Computed values

r2SCAN meta-GGA gives Eu2MgSi2O7 (P-421m) a S_vib(50 K) of 23 J/(mol K), a S_vib(100 K) of 71 J/(mol K), a S_vib(200 K) of 163 J/(mol K), a S_vib(298 K) of 239 J/(mol K), a S_vib(600 K) of 408 J/(mol K) and a S_vib(1000 K) of 550 J/(mol K).
r2SCAN meta-GGA predicts that Mg2Ag9Al4 (P-3m1) has an energy above the convex hull of 66 meV atom⁻¹, an E_coh per atom of 2.95 eV per atom, an electronic DOS g(E_F) of 0.24 per eV per atom, a γ_band of 8.4 mJ/(mol K²) and a theoretical density of 7.33 g/cm3.
PBEsol+DMFT gives a (010)-oriented surface of cobalt sulfarsenide (CoAsS) (Pmn21) (film thickness 13.6 Å) a Sommerfeld constant of 2.184 mJ/(mol K²).
r2SCAN meta-GGA predicts that AuAl with Pt on 6 of 12 Au sites (remark: it fails the test of stability) has a volume change on formation from the elements of 2.01 %, a formation enthalpy of -0.7300 eV/atom and an energy relative to competing phases of 0.0661 eV/atom.
PBEsol+DMFT predicts that Co2ZnSn (I4/mmm) has a Sommerfeld constant of 14.936 mJ/(mol K²).
PBEsol+DMFT gives a (10-10)-oriented surface of V4Au2CN (P-3m1) (film thickness 5.0 Å) a Sommerfeld constant of 55.808 mJ/(mol K²).
r2SCAN meta-GGA gives Ca4IrO6 (R-3c) a C_V,m at 50 K of 29 J/(mol K), a C_V,m at 100 K of 96 J/(mol K), a C_V,m at 200 K of 185 J/(mol K), a C_V,m at 298 K of 224 J/(mol K), a C_V,m at 600 K of 260 J/(mol K) and a C_V,m at 1000 K of 270 J/(mol K).
PBEsol+DMFT gives Cr2CN (Pmma) a Sommerfeld constant of 6.708 mJ/(mol K²).
r2SCAN meta-GGA gives Ti2S (Pnnm) a S_vib(50 K) of 1.8 J/(mol K), a S_vib(100 K) of 12.3 J/(mol K), a S_vib(200 K) of 41.7 J/(mol K), a S_vib(298 K) of 66.0 J/(mol K), a S_vib(600 K) of 114.3 J/(mol K) and a S_vib(1000 K) of 151.8 J/(mol K).
r2SCAN meta-GGA predicts that Bi12NiO20 (I23) has an energy above the convex hull of 27 meV atom⁻¹, an E_coh per atom of 3.92 eV per atom, an electronic DOS g(E_F) of 0.06 per eV per atom, a γ_band of 5.0 mJ/(mol K²), a theoretical density of 9.09 g/cm3 and a formation energy per atom including spin-orbit coupling of -1.070 eV per atom.
r2SCAN meta-GGA predicts that MgAg2Zn4 (Cm) has an energy above the convex hull of 64 meV atom⁻¹, an E_coh per atom of 1.95 eV per atom, an electronic DOS g(E_F) of 0.23 per eV per atom, a γ_band of 3.85 mJ/(mol K²) and a theoretical density of 7.45 g/cm3.
r²SCAN+rVV10 gives melt-quenched amorphous SiAlTiPOx (Si:Al:Ti:P = 36:35:22:7) (remark: a learned potential made the glass) a S_vib(300 K) of 1.78 k_B per atom and a zero-point energy (ZPE) of 94.2 meV atom⁻¹.
PBEsol+DMFT predicts that ruthenium (Ru) (+2.25% shear deformation between [1-100] and [0001]) has a Sommerfeld constant of 2.188 mJ/(mol K²). When unstrained Ru (P63/mmc) is measured, the Sommerfeld coefficient is 2.95 mJ/(mol K²) (from 1.5 to 4 K, from the heat capacity).
r²SCAN+rVV10 gives Ba2IrPtN (P4/mmm) an energy above the convex hull of 76 meV atom⁻¹, an E_coh per atom of 5.29 eV per atom, an electronic DOS g(E_F) of 0.20 per eV per atom, a γ_band of 2.40 mJ/(mol K²), a theoretical density of 9.34 g/cm3 and a formation energy per atom including spin-orbit coupling of -0.663 eV per atom.
r2SCAN meta-GGA predicts that Lu5Pd2Sb (I4/mcm) has an energy above the convex hull of 0.0 meV atom⁻¹, an E_coh per atom of 4.86 eV per atom, an electronic DOS g(E_F) of 0.44 per eV per atom, a γ_band of 8.24 mJ/(mol K²), a theoretical density of 10.59 g/cm3 and a formation energy per atom including spin-orbit coupling of -0.813 eV per atom.
PBEsol+DMFT gives Hf2NbN2 (R3m) a Sommerfeld constant of 5.065 mJ/(mol K²).
r2SCAN meta-GGA gives La5AgSn3 (P63/mcm) an energy above the convex hull of 17 meV atom⁻¹, an E_coh per atom of 4.36 eV per atom, an electronic DOS g(E_F) of 0.51 per eV per atom, a γ_band of 10.80 mJ/(mol K²), a theoretical density of 6.71 g/cm3 and a formation energy per atom including spin-orbit coupling of -0.769 eV per atom.
r2SCAN meta-GGA predicts that a-Fe–Co–Hf–Zr (46 at.% Fe, 35 at.% Co, 10 at.% Hf and 9 at.% Zr) (remark: a learned potential made the glass; some cells are partly ordered) has a S_vib(300 K) of 3.84 k_B per atom and a zero-point energy (ZPE) of 33.5 meV atom⁻¹.
r2SCAN meta-GGA gives Zr3RhPd2Al3 (P-62m) an energy above the convex hull of 16 meV atom⁻¹, an E_coh per atom of 5.44 eV per atom, an electronic DOS g(E_F) of 0.56 per eV per atom, a γ_band of 11.97 mJ/(mol K²) and a theoretical density of 7.04 g/cm3.
PBEsol+DMFT gives zincblende iron mononitride (FeN) a Sommerfeld constant of 4.574 mJ/(mol K²).
a learned potential, harmonic, at constant volume, without any electrons' part, on a structure that the potential relaxed and DFT didn't predicts that Ca2TiO4 (Pnma) has a lattice specific heat C_v at 298 K (harmonic phonons, ML potential) of 133.7 J/(mol K).
r²SCAN+rVV10 predicts that YPaS4 (C2/m) has a C_V,m at 50 K of 35.4 J/(mol K), a C_V,m at 100 K of 81.0 J/(mol K), a C_V,m at 200 K of 124.2 J/(mol K), a C_V,m at 298 K of 137.4 J/(mol K), a C_V,m at 600 K of 146.4 J/(mol K) and a C_V,m at 1000 K of 148.2 J/(mol K).
a learned potential, harmonic, at constant volume, without any electrons' part, on a structure that the potential relaxed and DFT didn't predicts that Co2Te3O8 (C2/c) has a lattice specific heat C_v at 298 K (harmonic phonons, ML potential) of 250 J/(mol K).
r²SCAN+rVV10 predicts that BaZr2Se4 (Cmcm) has an energy above the convex hull of 87 meV atom⁻¹, an E_coh per atom of 5.34 eV per atom, an electronic DOS g(E_F) of 0.39 per eV per atom, a γ_band of 6.44 mJ/(mol K²) and a theoretical density of 5.92 g/cm3.